Computed values

- L12 LaPd3 (space group Pm-3m): MACE-MPA-0 (machine-learned potential) lowest optical phonon at the zone centre (negative if imaginary) 78.44 cm⁻¹
- MoTiN2 (space group P-6m2): MACE-MPA-0 (machine-learned potential) lowest optical phonon at the zone centre (negative if imaginary) 73.41 cm⁻¹
- cubic BaCl2 (space group Fm-3m), at 6 GPa: GGA-PBEsol lowest optical phonon at the zone centre (negative if imaginary) 178.9 cm⁻¹, mean lattice thermal conductivity at 300 K 8.552 W/(m K), mean lattice thermal conductivity at 300 K with a single isotope of each element 8.728 W/(m K)
- InAl2P3 (space group I-4m2): GGA-PBEsol lowest optical phonon at the zone centre (negative if imaginary) 84.59 cm⁻¹, mean lattice thermal conductivity at 300 K 28.98 W/(m K), lattice thermal conductivity across the c axis at 300 K 34.01 W/(m K), mean lattice thermal conductivity at 300 K with a single isotope of each element 29.04 W/(m K)
- cubic KTaO3, -1.5% [001] uniaxial strain: GGA-PBEsol lowest optical phonon at the zone centre (negative if imaginary) -26.49 cm⁻¹
- HfNiSi (space group F-43m), -1.5% biaxial strain in the (001) plane: GGA-PBEsol lowest optical phonon at the zone centre (negative if imaginary) 249.3 cm⁻¹
- hcp Mg (space group P63/mmc), +1.5% biaxial strain in the (0001) plane, other dimensions held: PBE+D3 lowest optical phonon at the zone centre (negative if imaginary) 124.1 cm⁻¹
- LaB6 (space group Pm-3m), at 8 GPa: DFT-LDA lowest optical phonon at the zone centre (negative if imaginary) 207.8 cm⁻¹
- WRu2Al (space group Fm-3m): PET-MAD-S 1.6 (machine-learned potential) lowest optical phonon at the zone centre (negative if imaginary) 133.9 cm⁻¹
- PaIr3 (space group Pm-3m), under biaxial strain of -2.4% in the (001) plane: GGA-PBEsol lowest optical phonon at the zone centre (negative if imaginary) 129.0 cm⁻¹
- hexagonal close-packed Os: SevenNet-l3i5 (machine-learned potential) lowest optical phonon at the zone centre (negative if imaginary) 118.2 cm⁻¹
- NbMoSiC (space group P-6m2): r²SCAN lowest optical phonon at the zone centre (negative if imaginary) 113.4 cm⁻¹
- TiCuAl2 (space group P4/mmm): GGA-PBE lowest optical phonon at the zone centre (negative if imaginary) 146.3 cm⁻¹
- TiTaMoAl (space group P4mm): r²SCAN lowest optical phonon at the zone centre (negative if imaginary) 136.6 cm⁻¹, resistivity from phonons at 300 K (in the basal plane) 35.61 μΩ cm, resistivity from phonons at 300 K (along c) 36.30 μΩ cm, electron-phonon coupling constant λ 0.306, electrons' mean free path at 300 K 6.985 nm
- BaSb2O6 (space group P-31m), +2.4% biaxial strain in the (0001) plane: CHGNet 0.3.0 (machine-learned potential) lowest optical phonon at the zone centre (negative if imaginary) 78.64 cm⁻¹
- InBN2 (space group P-4m2), under biaxial strain of -1% in the (001) plane: GGA-PBEsol lowest optical phonon at the zone centre (negative if imaginary) 240.7 cm⁻¹
- Al2BAs3 (space group I-4m2), under biaxial strain of -0.5% in the (110) plane: GGA-PBEsol lowest optical phonon at the zone centre (negative if imaginary) 78.72 cm⁻¹, mean lattice thermal conductivity at 300 K 38.27 W/(m K), lattice thermal conductivity across the c axis at 300 K 44.75 W/(m K), mean lattice thermal conductivity at 300 K with a single isotope of each element 38.65 W/(m K)
- Li9Ge4 (space group P63/mmc): PET-MAD-S 1.6 (machine-learned potential) lowest optical phonon at the zone centre (negative if imaginary) 35.64 cm⁻¹
- TiTaVAl5 (space group P4/mmm): PET-OMAD-S (machine-learned potential) lowest optical phonon at the zone centre (negative if imaginary) 139.4 cm⁻¹
- TaWMoAl (space group F-43m): SevenNet-l3i5 (machine-learned potential) lowest optical phonon at the zone centre (negative if imaginary) 115.2 cm⁻¹
- TiSiC2 (space group R3m): MACE-MPA-0 (machine-learned potential) lowest optical phonon at the zone centre (negative if imaginary) 137.1 cm⁻¹
- α-quartz SiO2 (space group P3121), at 8 GPa: GGA-PBEsol lowest optical phonon at the zone centre (negative if imaginary) 146.6 cm⁻¹, mean lattice thermal conductivity at 300 K 12.44 W/(m K), lattice thermal conductivity along the c axis at 300 K 20.55 W/(m K), mean lattice thermal conductivity at 300 K with a single isotope of each element 12.49 W/(m K); vs experiment: SiO2 (alpha-quartz, P3121) at ambient pressure: thermal conductivity = 7.69 W/(m K) (polycrystal, 298 K); SiO2 (α-quartz, P3121) at ambient pressure: thermal conductivity = 12 W/(m K) (along c, 273 K)
- AuGa2 (space group Fm-3m), -1.2% [001] uniaxial strain: r²SCAN lowest optical phonon at the zone centre (negative if imaginary) 135.8 cm⁻¹
- A15 V3Ir: CHGNet 0.3.0 (machine-learned potential) lowest optical phonon at the zone centre (negative if imaginary) 14.75 cm⁻¹
- CoAl5 (space group P2/m): EAM (force field) lowest optical phonon at the zone centre (negative if imaginary) 115.4 cm⁻¹
- ordered Mg0.5Zn0.5Se (space group P3m1): GGA-PBEsol lowest optical phonon at the zone centre (negative if imaginary) 49.18 cm⁻¹, mean electronic relative permittivity 5.978, mean lattice thermal conductivity at 300 K 10.70 W/(m K), lattice thermal conductivity across the c axis at 300 K 11.13 W/(m K), lattice thermal conductivity along the c axis at 300 K 9.823 W/(m K), mean lattice thermal conductivity at 300 K with a single isotope of each element 11.27 W/(m K)
- 3C-SiC (space group F-43m), -2% [110] uniaxial strain: GGA-PBEsol lowest optical phonon at the zone centre (negative if imaginary) 789.0 cm⁻¹
- ordered Ge0.5Si0.5C (space group P3m1): GGA-PBEsol lowest optical phonon at the zone centre (negative if imaginary) 201.8 cm⁻¹
- fluorite-type LaH2 (space group Fm-3m), -0.5% biaxial strain in the (001) plane: r²SCAN lowest optical phonon at the zone centre (negative if imaginary) 813.7 cm⁻¹, resistivity from phonons at 300 K (in the basal plane) 21.11 μΩ cm, resistivity from phonons at 300 K (along c) 21.77 μΩ cm, electron-phonon coupling constant λ 0.257, electrons' mean free path at 300 K 8.214 nm; vs experiment: unstrained LaH2 (Fm-3m): resistivity = 30 μΩ cm (295 K)
- CoW2 (space group Fm-3m): PET-OMat-S (machine-learned potential) lowest optical phonon at the zone centre (negative if imaginary) 134.1 cm⁻¹
- beta-Sn, (001) biaxial strain, ε_∥ = +4.5%, ε_⊥ = 0: GGA-PBEsol lowest optical phonon at the zone centre (negative if imaginary) 33.63 cm⁻¹, resistivity from phonons at 300 K (in the basal plane) 13.83 μΩ cm, resistivity from phonons at 300 K (along c) 18.82 μΩ cm, electron-phonon coupling constant λ 1.084, electrons' mean free path at 300 K 5.864 nm; vs experiment: unstrained Sn (I41/amd): electron–phonon coupling constant = 0.6 (by McMillan's formula); unstrained Sn (tetragonal, I41/amd): resistivity = 13.13 μΩ cm (single crystal, along c, 273 K); unstrained Sn (β, I41/amd): resistivity = 9.9 μΩ cm (single crystal, in the basal plane, 298 K)
- AgCuAl (space group F-43m): PET-OMat-S (machine-learned potential) lowest optical phonon at the zone centre (negative if imaginary) 160.1 cm⁻¹